When cubic iron germanide is calculated with HSE06+D3, the m_spin(Fe) is 2.67 μ_B. In experiments on it, the ordered moment is 1 μB (cubic B20, for Fe, quoted from earlier work).